## HfTiCu2Ge4 (space group P4mm)
r2SCAN results
bare Drude plasma energy: 4.29 eV
minimum principal-axis bare plasma energy ħω_p,min: 3.51 eV
lowest plasmon frequency: 18.04 eV
solar absorptance α_s (opaque): 41 %
T_lum (film thickness 10 nm): 19 %
width of the hyperbolic frequency range: 0.00 eV

## Rh4Sr3Ge4 (space group I-43m, cubic)
r2SCAN results
bare Drude plasma energy: 2.31 eV
lowest plasmon frequency: 13.62 eV
negative of the ratio of the real to the imaginary part of the permittivity at 633 nm: 0.05
solar absorptance α_s (opaque): 47 %
T_lum (film thickness 10 nm): 36 %
mean imaginary part of the interband dielectric function from 800 to 2500 nm: 37

## CoDyC2 (space group Amm2, orthorhombic)
r2SCAN results
bare Drude plasma energy: 2.25 eV
minimum principal-axis bare plasma energy ħω_p,min: 2.05 eV
solar absorptance α_s (opaque): 56 %
T_lum (film thickness 10 nm): 39 %
mean imaginary part of the interband dielectric function from 800 to 2500 nm: 16

## Sn4AlNi3La2 (space group P-4m2, tetragonal)
r2SCAN results
bare Drude plasma energy: 3.99 eV
minimum principal-axis bare plasma energy ħω_p,min: 2.50 eV
lowest plasmon frequency: 13.81 eV
solar absorptance α_s (opaque): 47 %
T_lum (film thickness 10 nm): 28 %
width of the hyperbolic frequency range: 0.00 eV

## Ti2RhN (space group R-3m)
r2SCAN results
bare Drude plasma energy: 4.52 eV
minimum principal-axis bare plasma energy ħω_p,min: 3.17 eV
lowest plasmon frequency: 11.78 eV
negative of the ratio of the real to the imaginary part of the permittivity at 633 nm: 0.10
solar absorptance α_s (opaque): 38 %
T_lum (film thickness 10 nm): 22 %

## GaInCa (space group C2/m, monoclinic)
r2SCAN results
bare Drude plasma energy: 3.81 eV
minimum principal-axis bare plasma energy ħω_p,min: 2.95 eV
lowest plasmon frequency: 12.14 eV
solar absorptance α_s (opaque): 41 %
T_lum (film thickness 10 nm): 14 %
width of the hyperbolic frequency range: 0.00 eV

## Ga3Ca4 (space group R-3m, rhombohedral)
r2SCAN results
bare Drude plasma energy: 2.81 eV
minimum principal-axis bare plasma energy ħω_p,min: 2.51 eV
lowest plasmon frequency: 10.94 eV
negative of the ratio of the real to the imaginary part of the permittivity at 633 nm: 0.52
solar absorptance α_s (opaque): 38 %
T_lum (film thickness 10 nm): 33 %

## Zr2MgGe2 (space group P4/mbm, tetragonal)
r2SCAN results
bare Drude plasma energy: 1.73 eV
minimum principal-axis bare plasma energy ħω_p,min: 1.64 eV
lowest plasmon frequency: 17.04 eV
solar absorptance α_s (opaque): 49 %
T_lum (film thickness 10 nm): 23 %
width of the hyperbolic frequency range: 0.00 eV

## YRh2Al5 (space group Immm)
r2SCAN results
bare Drude plasma energy: 4.89 eV
minimum principal-axis bare plasma energy ħω_p,min: 4.22 eV
lowest plasmon frequency: 16.22 eV
negative of the ratio of the real to the imaginary part of the permittivity at 633 nm: 0.24
solar absorptance α_s (opaque): 37 %
T_lum (film thickness 10 nm): 25 %

## Ga2Hf4CN (space group P-3m1, trigonal)
r2SCAN results
bare Drude plasma energy: 3.97 eV
minimum principal-axis bare plasma energy ħω_p,min: 3.33 eV
lowest plasmon frequency: 16.31 eV
solar absorptance α_s (opaque): 46 %
T_lum (film thickness 10 nm): 23 %
width of the hyperbolic frequency range: 0.00 eV

## Bi4Ag3CaSr2 (space group P-4m2, tetragonal)
r²SCAN+rVV10 results
bare Drude plasma energy: 3.89 eV
minimum principal-axis bare plasma energy ħω_p,min: 0.98 eV
lowest plasmon frequency: 11.16 eV
solar absorptance α_s (opaque): 53 %
T_lum (film thickness 10 nm): 27 %
width of the hyperbolic frequency range: 0.76 eV

## GaCo3Mg2 (space group P63/mmc, hexagonal)
r2SCAN results
bare Drude plasma energy: 3.13 eV
minimum principal-axis bare plasma energy ħω_p,min: 3.03 eV
lowest plasmon frequency: 14.96 eV
negative of the ratio of the real to the imaginary part of the permittivity at 633 nm: 0.37
solar absorptance α_s (opaque): 37 %
T_lum (film thickness 10 nm): 28 %

## Bi2PtRhBa (space group P21/m, monoclinic)
r²SCAN+rVV10 results
bare Drude plasma energy: 3.43 eV
minimum principal-axis bare plasma energy ħω_p,min: 1.37 eV
lowest plasmon frequency: 10.92 eV
negative of the ratio of the real to the imaginary part of the permittivity at 633 nm: 0.31
solar absorptance α_s (opaque): 44 %
T_lum (film thickness 10 nm): 39 %

## Pt2PdAgO6 (space group Cmmm, orthorhombic)
r2SCAN results
bare Drude plasma energy: 1.91 eV
minimum principal-axis bare plasma energy ħω_p,min: 1.73 eV
lowest plasmon frequency: 8.74 eV
interband absorption edge: 0.41 eV
solar absorptance α_s (opaque): 68 %
T_lum (film thickness 10 nm): 41 %

## Pd6Ba2BAs (space group R-3m, rhombohedral)
r2SCAN results
bare Drude plasma energy: 2.48 eV
lowest plasmon frequency: 11.24 eV
solar absorptance α_s (opaque): 49 %
T_lum (film thickness 10 nm): 34 %
width of the hyperbolic frequency range: 0.00 eV
mean imaginary part of the interband dielectric function from 800 to 2500 nm: 27

## CaPd2In2 (space group P4/nmm)
r2SCAN results
bare Drude plasma energy: 5.23 eV
minimum principal-axis bare plasma energy ħω_p,min: 4.02 eV
lowest plasmon frequency: 10.07 eV
negative of the ratio of the real to the imaginary part of the permittivity at 633 nm: 1.2
solar absorptance α_s (opaque): 27 %
T_lum (film thickness 10 nm): 43 %

## IrV2Si2 (space group P4/mbm, tetragonal)
r2SCAN results
bare Drude plasma energy: 1.91 eV
minimum principal-axis bare plasma energy ħω_p,min: 1.65 eV
lowest plasmon frequency: 21.21 eV
solar absorptance α_s (opaque): 49 %
T_lum (film thickness 10 nm): 20 %
width of the hyperbolic frequency range: 0.00 eV

## AlRu3Y2 (space group P63/mmc, hexagonal)
r2SCAN results
bare Drude plasma energy: 3.56 eV
minimum principal-axis bare plasma energy ħω_p,min: 3.09 eV
lowest plasmon frequency: 14.90 eV
negative of the ratio of the real to the imaginary part of the permittivity at 633 nm: 0.13
solar absorptance α_s (opaque): 37 %
T_lum (film thickness 10 nm): 19 %

## titanium(IV) selenide (space group R-3m, rhombohedral)
r²SCAN+rVV10 results
bare Drude plasma energy: 1.59 eV
minimum principal-axis bare plasma energy ħω_p,min: 0.45 eV
lowest plasmon frequency: 6.86 eV
interband absorption edge: 0.42 eV
negative of the ratio of the real to the imaginary part of the permittivity at 633 nm: 0.20
solar absorptance α_s (opaque): 60 %
lab value: TiSe2 (P-3m1): plasma energy = 0.992 eV (single crystal, in the basal plane, 300 K, Drude-Lorentz fit to infrared reflectance)

## Y2La3 (space group R-3m, rhombohedral)
r2SCAN results
bare Drude plasma energy: 3.03 eV
minimum principal-axis bare plasma energy ħω_p,min: 2.80 eV
lowest plasmon frequency: 10.64 eV
negative of the ratio of the real to the imaginary part of the permittivity at 633 nm: 0.34
solar absorptance α_s (opaque): 37 %
T_lum (film thickness 10 nm): 20 %

## ScY2P2 (space group P4/mbm, tetragonal)
r2SCAN results
bare Drude plasma energy: 2.78 eV
minimum principal-axis bare plasma energy ħω_p,min: 2.73 eV
lowest plasmon frequency: 16.32 eV
solar absorptance α_s (opaque): 60 %
T_lum (film thickness 10 nm): 37 %
width of the hyperbolic frequency range: 0.00 eV

## Ga2Zn3Y (space group Immm, orthorhombic)
r2SCAN results
bare Drude plasma energy: 3.84 eV
minimum principal-axis bare plasma energy ħω_p,min: 3.39 eV
lowest plasmon frequency: 13.85 eV
negative of the ratio of the real to the imaginary part of the permittivity at 633 nm: 0.05
solar absorptance α_s (opaque): 37 %
T_lum (film thickness 10 nm): 12 %

## SrGa2Al2 (space group I4/mmm)
r2SCAN results
bare Drude plasma energy: 5.11 eV
minimum principal-axis bare plasma energy ħω_p,min: 2.98 eV
lowest plasmon frequency: 12.79 eV
negative of the ratio of the real to the imaginary part of the permittivity at 633 nm: 0.03
solar absorptance α_s (opaque): 37 %
T_lum (film thickness 10 nm): 17 %

## AlCoFe2 (space group P4mm, tetragonal)
r2SCAN results
bare Drude plasma energy: 3.02 eV
minimum principal-axis bare plasma energy ħω_p,min: 0.96 eV
lowest plasmon frequency: 17.31 eV
solar absorptance α_s (opaque): 41 %
T_lum (film thickness 10 nm): 17 %
width of the hyperbolic frequency range: 0.00 eV

## Zn8Ag3Y (space group P3m1, trigonal)
r2SCAN results
bare Drude plasma energy: 4.02 eV
minimum principal-axis bare plasma energy ħω_p,min: 3.79 eV
lowest plasmon frequency: 11.83 eV
negative of the ratio of the real to the imaginary part of the permittivity at 633 nm: 0.60
solar absorptance α_s (opaque): 32 %
T_lum (film thickness 10 nm): 21 %

## BiPd6Sr2 (space group C2/m, monoclinic)
r2SCAN results
bare Drude plasma energy: 3.68 eV
minimum principal-axis bare plasma energy ħω_p,min: 3.14 eV
negative of the ratio of the real to the imaginary part of the permittivity at 633 nm: 0.35
solar absorptance α_s (opaque): 42 %
T_lum (film thickness 10 nm): 36 %
width of the hyperbolic frequency range: 0.00 eV

## Zn2Mg3Ca3 (space group P-62m, hexagonal)
r2SCAN results
bare Drude plasma energy: 4.75 eV
minimum principal-axis bare plasma energy ħω_p,min: 4.53 eV
lowest plasmon frequency: 10.65 eV
negative of the ratio of the real to the imaginary part of the permittivity at 633 nm: 1.9
solar absorptance α_s (opaque): 22 %
T_lum (film thickness 10 nm): 45 %

## Ti8C4N (space group R-3m, rhombohedral)
r2SCAN results
bare Drude plasma energy: 2.38 eV
minimum principal-axis bare plasma energy ħω_p,min: 1.79 eV
negative of the ratio of the real to the imaginary part of the permittivity at 633 nm: 0.06
solar absorptance α_s (opaque): 48 %
T_lum (film thickness 10 nm): 33 %
mean imaginary part of the interband dielectric function from 800 to 2500 nm: 34

## Ni3La2Si (space group Fmmm, orthorhombic)
r2SCAN results
bare Drude plasma energy: 2.24 eV
minimum principal-axis bare plasma energy ħω_p,min: 2.13 eV
lowest plasmon frequency: 12.87 eV
negative of the ratio of the real to the imaginary part of the permittivity at 633 nm: 0.47
solar absorptance α_s (opaque): 38 %
T_lum (film thickness 10 nm): 27 %

## AuCu2Pt3 (space group P-3m1, trigonal)
r2SCAN results
bare Drude plasma energy: 6.93 eV
minimum principal-axis bare plasma energy ħω_p,min: 5.31 eV
negative of the ratio of the real to the imaginary part of the permittivity at 633 nm: 0.70
solar absorptance α_s (opaque): 28 %
T_lum (film thickness 10 nm): 25 %
width of the hyperbolic frequency range: 0.00 eV

## Ga4RhLa (space group Cmcm, orthorhombic)
r2SCAN results
bare Drude plasma energy: 4.45 eV
minimum principal-axis bare plasma energy ħω_p,min: 3.10 eV
lowest plasmon frequency: 13.81 eV
negative of the ratio of the real to the imaginary part of the permittivity at 633 nm: 0.35
solar absorptance α_s (opaque): 35 %
T_lum (film thickness 10 nm): 21 %

## Ga4PdRh3 (space group Pmmm, orthorhombic)
r2SCAN results
bare Drude plasma energy: 5.16 eV
minimum principal-axis bare plasma energy ħω_p,min: 4.89 eV
lowest plasmon frequency: 19.40 eV
solar absorptance α_s (opaque): 43 %
T_lum (film thickness 10 nm): 34 %
width of the hyperbolic frequency range: 0.00 eV